formula  space group  lab value  theory  result
NiCa3Sr  Pm-3m, #221  -  DFT-r2SCAN  elastic constant (C11) 40.0 GPa; elastic constant (C12) 16.1 GPa; elastic constant (C44) 15.2 GPa
Ni15Co  P4/mmm, #123  -  DFT-r2SCAN  elastic constant (C11) 390 GPa; elastic constant (C12) 87.2 GPa; elastic constant (C13) 171 GPa; elastic constant (C33) 311 GPa; elastic constant (C44) 147 GPa; elastic constant (C66) 68.2 GPa
Ga8NiZr2  P4/mmm, #123  -  DFT-r2SCAN  elastic constant (C11) 173 GPa; elastic constant (C12) 58.4 GPa; elastic constant (C13) 87.8 GPa; elastic constant (C33) 164 GPa; elastic constant (C44) 39.6 GPa; elastic constant (C66) 50.3 GPa
CaMg30FeO32  P4/mmm  -  r²SCAN+U  elastic constant (C11) 302 GPa; elastic constant (C12) 92.4 GPa; elastic constant (C13) 95.6 GPa; elastic constant (C33) 309 GPa; elastic constant (C44) 148 GPa; elastic constant (C66) 144 GPa
IrBa2O4  P4/mmm, #123  -  DFT-r2SCAN  elastic constant (C11) 132 GPa; elastic constant (C12) 23.8 GPa; elastic constant (C13) 33.1 GPa; elastic constant (C33) 123 GPa; elastic constant (C44) 25.5 GPa; elastic constant (C66) 26.2 GPa
Na4ZnP6O18·6H2O  P-1, #2  -  DFT-r2SCAN  elastic constant (C44) 21.8 GPa; elastic constant (C55) 15.2 GPa; elastic constant (C66) 14.6 GPa; elastic constant (C14) -3.2 GPa; elastic constant (C15) 3.0 GPa; elastic constant (C16) 2.6 GPa
Ga3Zn3Zr2  Pmmm, #47  -  DFT-r2SCAN  elastic constant (C11) 212 GPa; elastic constant (C12) 60.9 GPa; elastic constant (C13) 67.2 GPa; elastic constant (C22) 207 GPa; elastic constant (C23) 62.9 GPa; elastic constant (C33) 216 GPa
CrRuRh2  Pmm2  -  DFT-r2SCAN  elastic constant (C44) 102 GPa; elastic constant (C55) 144 GPa; elastic constant (C66) 123 GPa
Sn3GeSe4  Pm, #6  -  r²SCAN+rVV10 and r²SCAN  elastic constant (C46) 1.7 GPa
PaOBr3  C2/m  -  r²SCAN+rVV10  elastic constant (C44) 5.6 GPa; elastic constant (C55) 8.6 GPa; elastic constant (C66) 5.1 GPa; elastic constant (C15) 1.1 GPa; elastic constant (C25) 0.3 GPa; elastic constant (C35) -1.2 GPa
A15 Cr3Si  -  C11 = 416 GPa, C12 = 98.7 GPa, C44 = 128.7 GPa (single crystal, ultrasonic wave speeds)  DFT-r2SCAN  elastic constant (C11) 384 GPa; elastic constant (C12) 28.0 GPa; elastic constant (C44) 149 GPa
CoCa3N3  Cmcm, #63  -  DFT-r2SCAN  elastic constant (C11) 175 GPa; elastic constant (C12) 48.7 GPa; elastic constant (C13) 52.6 GPa; elastic constant (C22) 175 GPa; elastic constant (C23) 40.7 GPa; elastic constant (C33) 202 GPa
Pb2AgBr5  C2/c, #15  -  r²SCAN+rVV10  elastic constant (C44) 13.4 GPa; elastic constant (C55) 14.2 GPa; elastic constant (C66) 10.8 GPa; elastic constant (C15) 1.3 GPa; elastic constant (C25) -3.9 GPa; elastic constant (C35) -4.0 GPa
PdNi2Si4  R-3m, #166  -  DFT-r2SCAN  elastic constant (C11) 258 GPa; elastic constant (C12) 156 GPa; elastic constant (C13) 86.4 GPa; elastic constant (C33) 359 GPa; elastic constant (C44) 72.1 GPa; elastic constant (C14) 9.5 GPa
Ru2InO6  P-3m1, #164  -  DFT-r2SCAN  elastic constant (C11) 323 GPa; elastic constant (C12) 127 GPa; elastic constant (C13) 84.6 GPa; elastic constant (C33) 147 GPa; elastic constant (C44) 57.5 GPa; elastic constant (C14) -3.7 GPa
SrTeS3  P212121  -  r²SCAN+rVV10  elastic constant (C11) 36.9 GPa; elastic constant (C12) 24.1 GPa; elastic constant (C13) 17.3 GPa; elastic constant (C22) 62.2 GPa; elastic constant (C23) 39.6 GPa; elastic constant (C33) 74.2 GPa
CuSrP  P6_3/mmc, #194  -  DFT-r2SCAN  elastic constant (C11) 166 GPa; elastic constant (C12) 35.7 GPa; elastic constant (C13) 36.7 GPa; elastic constant (C33) 111 GPa; elastic constant (C44) 44.4 GPa
CoRh6Zn  C2/m  -  DFT-r2SCAN  elastic constant (C44) 142 GPa; elastic constant (C55) 107 GPa; elastic constant (C66) 156 GPa; elastic constant (C15) -32.0 GPa; elastic constant (C25) -2.7 GPa; elastic constant (C35) 37.2 GPa
AuSrBaGe2Si  Fmmm, #69  -  DFT-r2SCAN  elastic constant (C44) 28.3 GPa; elastic constant (C55) 56.3 GPa; elastic constant (C66) 35.8 GPa
BaFeCr2O8  C2/m  -  r²SCAN+U  elastic constant (C44) 26.2 GPa; elastic constant (C55) 21.9 GPa; elastic constant (C66) 23.3 GPa; elastic constant (C15) -14.8 GPa; elastic constant (C25) -8.4 GPa; elastic constant (C35) -4.8 GPa
NbLi5O5  C2/m, #12  -  DFT-r2SCAN  elastic constant (C44) 59.6 GPa; elastic constant (C55) 54.0 GPa; elastic constant (C66) 90.4 GPa; elastic constant (C15) 0.9 GPa; elastic constant (C25) 17.1 GPa; elastic constant (C35) -13.0 GPa
ZrSmF7  P2_1/c, #14  -  DFT-r2SCAN  elastic constant (C44) 61.4 GPa; elastic constant (C55) 44.3 GPa; elastic constant (C66) 35.3 GPa; elastic constant (C15) 20.5 GPa; elastic constant (C25) -17.3 GPa; elastic constant (C35) 0.4 GPa
AuHf4GeC2  P-6m2, #187  -  DFT-r2SCAN  elastic constant (C11) 299 GPa; elastic constant (C12) 94.3 GPa; elastic constant (C13) 108 GPa; elastic constant (C33) 297 GPa; elastic constant (C44) 65.4 GPa
Zr3Pd2CuAl3  P-62m  -  DFT-r2SCAN  elastic constant (C11) 221 GPa; elastic constant (C12) 74.7 GPa; elastic constant (C13) 134 GPa; elastic constant (C33) 145 GPa; elastic constant (C44) 89.3 GPa
SrHfAs2O8  P-3, #147  -  DFT-r2SCAN  elastic constant (C15) -0.1 GPa
AlTa2HfC2  P6_3/mmc, #194  -  DFT-r2SCAN  elastic constant (C11) 422 GPa; elastic constant (C12) 106 GPa; elastic constant (C13) 130 GPa; elastic constant (C33) 367 GPa; elastic constant (C44) 170 GPa
C20H38N2O8  P-1  -  r²SCAN+rVV10  elastic constant (C24) -1.7 GPa; elastic constant (C25) 1.4 GPa; elastic constant (C26) 3.1 GPa; elastic constant (C34) 0.1 GPa; elastic constant (C35) -2.2 GPa; elastic constant (C36) -0.1 GPa
TiK2S3  C2/c, #15  -  r²SCAN+rVV10  elastic constant (C44) 21.2 GPa; elastic constant (C55) 4.7 GPa; elastic constant (C66) 9.1 GPa; elastic constant (C15) 0.9 GPa; elastic constant (C25) -3.1 GPa; elastic constant (C35) 3.2 GPa
MgSc2NbN4  P2/m  -  DFT-r2SCAN  elastic constant (C44) 163 GPa; elastic constant (C55) 159 GPa; elastic constant (C66) 187 GPa; elastic constant (C15) 1.5 GPa; elastic constant (C25) 0.5 GPa; elastic constant (C35) -7.5 GPa
K2YBiTe4  P2/m  -  r²SCAN+rVV10  elastic constant (C44) 22.0 GPa; elastic constant (C55) 22.1 GPa; elastic constant (C66) 22.7 GPa; elastic constant (C15) -10.1 GPa; elastic constant (C25) 10.3 GPa; elastic constant (C35) 0.2 GPa
GaPSe2S2  P1, #1  -  r²SCAN+rVV10  elastic constant (C44) 32.2 GPa; elastic constant (C55) 31.7 GPa; elastic constant (C66) 16.0 GPa; elastic constant (C14) 2.5 GPa; elastic constant (C15) -2.6 GPa; elastic constant (C16) -1.6 GPa
AgNi4Mg  F-43m, #216  -  DFT-r2SCAN  elastic constant (C11) 233 GPa; elastic constant (C12) 109 GPa; elastic constant (C44) 80.3 GPa